## Tl<sub>2</sub>KO<sub>2</sub>F<sub>3</sub> in R-3m
r2SCAN+rVV10 results
volume per atom: 17.5 Å^3/atom

## B1 ZrC
r²SCAN results
volume per atom: 13.1 Å^3/atom
measured: volume = 12.98 Å³/atom (298 K, diffraction)

## Tl4Ge3Br12 in I4/mmm
HSEsol results
volume per atom: 30.1 Å^3/atom

## TaPb<sub>2</sub>LiO<sub>5</sub> in P4mm
vdW-DF-cx results
volume per atom: 14.7 Å^3/atom

## TiHfN<sub>2</sub>Cl<sub>2</sub> in P2<sub>1</sub>/m
r2SCAN+rVV10 results
volume per atom: 18.0 Å^3/atom

## double perovskite PtNiLa<sub>2</sub>O<sub>6</sub>
PBE results
volume per atom: 12.7 Å^3/atom

## AgLiCs<sub>2</sub>Cl<sub>4</sub> in I-42d
r²SCAN results
volume per atom: 29.2 Å^3/atom

## MnLaSbO in P4/nmm
r²SCAN results
volume per atom: 21.7 Å^3/atom